rock-salt lead monoselenide in Fm-3m, #225 was studied in DFT (LDA) (remark: without LO-TO splitting), where its maximum zone-center phonon frequency (no LO-TO splitting) equals 57 cm⁻¹. When PbSe (Fm-3m) is measured, the zone-centre TO phonon is 5.4 meV (far-infrared reflection).

Within DFT-r2SCAN, trigonal gadolinium(III) hydride (remark: has imaginary modes; without LO-TO splitting) is found to have a maximum zone-center phonon frequency (no LO-TO splitting) of 1341 cm⁻¹.

HfGeO4 (hafnium germanate) in Cmmm, #65 (+2% biaxial strain in the (001) plane) was studied in WC, where its V/N equals 11.4 Å3/atom. In experiments on unstrained HfGeO4 (I41/a), the volume is 10.34 Å³/atom (diffraction).

Within r²SCAN+rVV10, Mg2In2Te5 in P-3m1 (at 300 K) is found to have a wavenumber below which vibrational modes carry 50% of the heat current of 33 cm⁻¹ and a wavenumber below which vibrational modes carry 90% of the heat current of 66 cm⁻¹.

Y4PtSeS2 in P2/m was studied in DFT-HSE06, where its calculated bandgap equals 0.00 eV.

C6H14CuN2O5 in C2/c, #15 was studied in r²SCAN+rVV10, where its mean Bader charge on nitrogen atoms equals -1.15 e, its mean Bader charge on hydrogen atoms equals 0.24 e, its mean Bader charge on copper atoms equals 1.17 e, its mean Bader charge on carbon atoms equals 0.67 e and its mean Bader charge on oxygen atoms equals -1.26 e.

HgBiAs in R3m, #160 was studied in r²SCAN+rVV10 (remark: metallic, and in good metals electrons carry most of the heat), where its B/G ratio equals 2.04, its longitudinal wave speed cL equals 1.95 km s⁻¹, its shear-wave speed cs equals 1.06 km s⁻¹, its average sound velocity equals 1.19 km s⁻¹, its Debye temp. equals 114 K and its minimum lattice thermal conductivity κ_min equals 0.24 W/m·K.

Within DFT-HSE06, LaPt4Al3 in R-3m, #166 (+2.25% biaxial strain in the (11-20) plane, other dimensions held) is found to have a calculated bandgap of 0.00 eV.

Pd6Pt3Ga in P21/m, #11 was studied in DFT-r2SCAN, where its V/N equals 14.9 Å3/atom.

Ni2GaS3 in Cc was studied in DFT-r2SCAN, where its highest magnetic moment on any atom equals 1.03 Bohr magnetons, its μ_0M_s equals 0.00 T, its absolute DOS spin polarization at EF equals 0.00 % and its FM stabilisation energy against the most favourable competing order equals -5 meV per magnetic atom.

Within DFT-r2SCAN, PbCu2SiTe4 in P3121 is found to have a magnetic moment per atom of 0.00 μB/atom.

ZrFeGa in Imma, #74 was studied in DFT-r2SCAN, where its lightness in the CIE L*a*b* color space equals 77, its color coordinate a* equals 0.00, its yellowness (b*) equals 4 and its C*ab equals 4.

Within DFT-r2SCAN, Ra4Ni3CoS8 in Amm2, #38 is found to have a formation enthalpy of -1.36 eV atom⁻¹.

Within DFT-r2SCAN, Sr6BiAl(BO3)6 in R-3 is found to have a highest phonon frequency ω_max of 1378 cm⁻¹, a highest longitudinal-optic mode frequency at the Brillouin zone centre of 1354 cm⁻¹, a first moment of the normalized phonon density of states of 473 cm⁻¹, a Debye temperature θD from the average phonon frequency of 907 K, a largest frequency gap in the phonon band structure of 245 cm⁻¹ and a ZPE of 87.9 meV per atom.

Within r²SCAN+rVV10 with HSE06 band edges, interstitial H in CdZnSe2 in R3m (in the growth that favours it most) is found to have a formation energy ΔEf with the Fermi level at the center of the bandgap of 1.67 eV.

Within DFT-r2SCAN, MoRh in P4/mmm, #123 is found to have a mass density of 11.35 g/cm^3, an average nearest-neighbour interatomic distance of 2.732 Å, a lattice parameter a of 2.732 Å, a lattice parameter c of 3.898 Å and an average nearest-neighbor distance at the 12-coordinate Rh site of 2.740 Å.

Within r²SCAN and HSE06, AgInCr4Se8 in F-43m, #216 is found to have an elastic constant C11 of 97.4 GPa, an elastic constant C12 of 59.8 GPa and an elastic constant C44 of 35.9 GPa.

Within r²SCAN+U, NiV2O6 (nickel(II) metavanadate) in C2/m, #12 is found to have a calculated derivative of the smallest direct gap with respect to ln V of 1.92 eV, a logarithmic derivative of the magnetic moment with respect to volume of 0.03 and a modulus of hydrostatic compression of 35.2 GPa.

Within DFT-HSE06, TmP5 (thulium pentaphosphide) in P21/m, #11 is found to have an intrinsic conductivity per unit relaxation time (σ/τ) at T = 600 K of 0.0052 ×10¹⁸ per Ω m s and an intrinsic conductivity per unit relaxation time (σ/τ) at T = 900 K of 0.088 ×10¹⁸ per Ω m s.

Within r²SCAN+rVV10, BaCaAuBi in F-43m, #216 is found to have a shear modulus G of 11.1 GPa, a Young's modulus (Y) of 30.4 GPa, a Poisson's ratio of 0.37, a mass density of 7.73 g/cm^3, a modulus of hydrostatic compression of 40.1 GPa and an A^U of 4.8.

SrCa4Rh in Immm, #71 was studied in DFT-r2SCAN, where its worst-axis ρ0λ equals 29.4 ×10⁻¹⁶ Ω m².

Within DFT (LDA), Cs2Na2TiTe4 in C222, #21 (remark: doubtful) is found to have an electron band mass of 1.80 m_0.

The (11-20) facet of BaPt in P63/mmc, #194 (5.0 Å film) was studied in SCAN+rVV10, where its work function equals 1.74 eV.

Zr2Te3 in C2/m, #12 was studied in r²SCAN+rVV10, where its ε2 at 0.5 eV excluding the intraband (Drude) term equals 46, its ε2 at 0.75 eV excluding the intraband (Drude) term equals 31, its ε2 at 1 eV excluding the intraband (Drude) term equals 18, its ε2 at 1.25 eV excluding the intraband (Drude) term equals 12, its ε2 at 1.5 eV excluding the intraband (Drude) term equals 13 and its ε2 at 2 eV excluding the intraband (Drude) term equals 11.